Calculated properties

## ordered GeS0.6Te0.4 (Immm, No. 71)
r2SCAN+rVV10 results
E_f: -0.1 eV/atom

## LaCoGaSi (Cmcm, No. 63)
DFT (PBEsol) results
E_f: -0.7 eV/atom

## Rb2PbMnCl6 (Fm-3m, No. 225)
r2SCAN+U+rVV10 results
E_f: -1.8 eV/atom

## Be2SnPbPAs3 (P1, No. 1)
DFT (PBEsol) results
E_f: -0.1 eV/atom

## ZrNbC2 (R-3m)
DFT (r2SCAN) results
E_f: -0.8 eV/atom

## ordered Sr1.5Ca1.5Ru2O7 (P1, No. 1)
DFT (r2SCAN) results
E_f: -2.2 eV/atom

## Heusler Rh2MnGe (Fm-3m)
DFT (r2SCAN) results
E_f: -0.6 eV/atom

## KMgAsTe3 (P21/m, No. 11)
r2SCAN+rVV10 results
E_f: -0.7 eV/atom

## ScNiPdIn (F-43m, No. 216)
RPA@r2SCAN results
E_f: -0.7 eV/atom

## Cd2ZnSe2S (Cmc21, No. 36)
DFT (r2SCAN) results
E_f: -0.8 eV/atom

## ZnAlSbTe (Pmn21, No. 31)
DFT (r2SCAN) results
E_f: -0.4 eV/atom

## B2 YRh (Pm-3m, No. 221)
MACE-MPA-0 (a learned potential that was trained on PBE), at its own relaxed structure and not DFT's results
E_f: -0.8 eV/atom
experimental value: formation enthalpy = -152.2 kJ/mol, or -0.7887 eV/atom (powder, direct synthesis calorimetry at 1473 K)

## ordered In0.75Ga0.25Te (Cmcm, No. 63)
DFT (r2SCAN) results
E_f: -0.4 eV/atom

## BaInPbH (P3m1, No. 156)
r2SCAN+rVV10 results
E_f: -0.6 eV/atom

## TaCu5 (P-62m)
DFT (PBEsol) results
E_f: 0.1 eV/atom

## Mg2Zr3Ag2 (Cmmm, No. 65)
DFT (r2SCAN) results
E_f: 0.0 eV/atom

## Ga5BiP4 (P3m1, No. 156)
r2SCAN+rVV10 results
E_f: -0.3 eV/atom

## Al7P5As2 (R3m, No. 160)
r2SCAN+SOC results
remark: doubtful: it includes the strain energy of another functional's geometry
E_f: -0.7 eV/atom

## Pd3Sn (Pmmn)
DFT (r2SCAN) results
E_f: -0.5 eV/atom

## Pb3Cu2I8 (C2/m, No. 12)
r2SCAN+rVV10 results
E_f: -0.5 eV/atom

## CaYGaGe (Amm2, No. 38)
DFT (r2SCAN) results
E_f: -0.8 eV/atom

## rubidium tellurite (Rb2TeO3) (P-3, No. 147)
DFT (r2SCAN) results
E_f: -1.6 eV/atom

## YRuCuSi2 (I-4m2, No. 119)
DFT (r2SCAN) results
E_f: -0.7 eV/atom

## Ca2PaRh2 (C2/c, No. 15)
DFT (r2SCAN) results
E_f: -0.6 eV/atom